DFT results

When HfTi3S3Se5 (P3m1, #156) is calculated with HSE06+D3(BJ), the volume is 20.2 Å³/atom.
We ran DFT-HSE06 on TlPbZrTaO6 (Aem2, #39) and found that its volume is 13.9 Å³/atom.
When CuAl3O5 (P-3m1, #164) is calculated with DFT-r2SCAN, the volume is 9.5 Å³/atom.
We ran DFT-r2SCAN on Sc4Ni2Al (P6_3/mmc, #194) and found that its volume is 18.2 Å³/atom.
When cubic NO2 is calculated with HSE06+D3(BJ), the volume is 13.2 Å³/atom. Experiment gives NO2 (Im-3) a volume of 12.94 Å³/atom (100 K, diffraction).
When YAlGeO5 (Pbam, #55) (+4.5% biaxial strain in the (010) plane) is calculated with PET-OMat-S (machine-learned potential), the volume is 11.5 Å³/atom.
We ran r2SCAN+U+rVV10 on TlMnH2Cl8 (C2/m, #12) and found that its volume is 22.9 Å³/atom.
When CaHfCu10 (Pmmm) is calculated with DFT-r2SCAN, the volume is 14.1 Å³/atom.
When TlPbBi (Imm2, #44) is calculated with DFT-r2SCAN, the volume is 32.4 Å³/atom.
When TiCr2Al5 (I4/mmm, #139) is calculated with DFT-r2SCAN, the volume is 15.1 Å³/atom.
When YNi2Si2 (I4/mmm, #139) is calculated with OFR2, the volume is 14.6 Å³/atom. Measurements on YNi2Si2 (I4/mmm) find a volume of 14.97 Å³/atom (diffraction).
We ran PET-OMat-S (machine-learned potential) on In4PAs2Sb (R3m, #160) and found that its volume is 30.5 Å³/atom.
We ran DFT-r2SCAN on Ti3Ni2Ir2 (C2/m) and found that its volume is 13.8 Å³/atom.
When KNa2IrN2 (Pnnm) is calculated with DFT-r2SCAN, the volume is 19.5 Å³/atom.
We ran DFT-r2SCAN on PbUO2(SeO3)2 (Pmc2_1, #26) and found that its volume is 16.9 Å³/atom. Experiment gives it a volume of 16.25 Å³/atom (293 K, diffraction).
When demicheleite-(Br) (BiSBr) (Pnma, #62) is calculated with r2SCAN+rVV10, the volume is 27.4 Å³/atom. Experiment gives BiSBr (Pnma) a volume of 26.00 Å³/atom (diffraction).
We ran DFT-r2SCAN on Zr8FeGa2 (C2/m, #12) and found that its volume is 20.7 Å³/atom.
When chalcopyrite MgSiAs2 (I-42d) is calculated with r2SCAN+rVV10, the volume is 23.2 Å³/atom.
We ran r2SCAN+rVV10 on GaGeAs2 (P-3m1, #164) and found that its volume is 23.5 Å³/atom.
We ran DFT-PBEsol on ordered Hf0.5Zr0.5Al2 (F-43m, #216) and found that its volume is 17.2 Å³/atom.
We ran DFT-r2SCAN on Rb2PaO4 (I4/mmm, #139) and found that its volume is 19.7 Å³/atom.
When Rb2SiCl6 (Fm-3m, #225) is calculated with WC, the volume is 26.2 Å³/atom.
We ran DFT-r2SCAN on Mg2Pd3Si (R-3m, #166) and found that its volume is 16.0 Å³/atom.
We ran DFT-PBEsol on CdHg2Zn3Te6 (P31m, #157) and found that its volume is 31.1 Å³/atom.
When NiCr2Te4 (Fd-3m) is calculated with DFT-r2SCAN, the volume is 24.3 Å³/atom.
We ran DFT-PBEsol on Pb5C4Ge (I-4m2, #119) and found that its volume is 20.8 Å³/atom.
When ordered Hf0.25Zr0.75Cu (Cm, #8) is calculated with DFT-r2SCAN, the volume is 17.2 Å³/atom.
We ran DFT-PBEsol on La2Ti2O7 (C2/m) and found that its volume is 16.2 Å³/atom. In the lab, La2Ti2O7 (P21) shows a volume of 12.65 Å³/atom (diffraction).
When MnCoSn4 (I422, #97) is calculated with DFT-r2SCAN, the volume is 19.5 Å³/atom.
When Hf6RhSn2 (P-62m, #189) is calculated with DFT-r2SCAN, the volume is 21.1 Å³/atom.
We ran MACE-MPA-0+D3(BJ) (machine-learned potential) on Ga3AlAs2Sb2 (Pmm2) (-0.8% biaxial strain in the (100) plane) and found that its volume is 25.4 Å³/atom.
We ran DFT-PBEsol on LaLuNSeF (C2/m, #12) and found that its volume is 19.9 Å³/atom.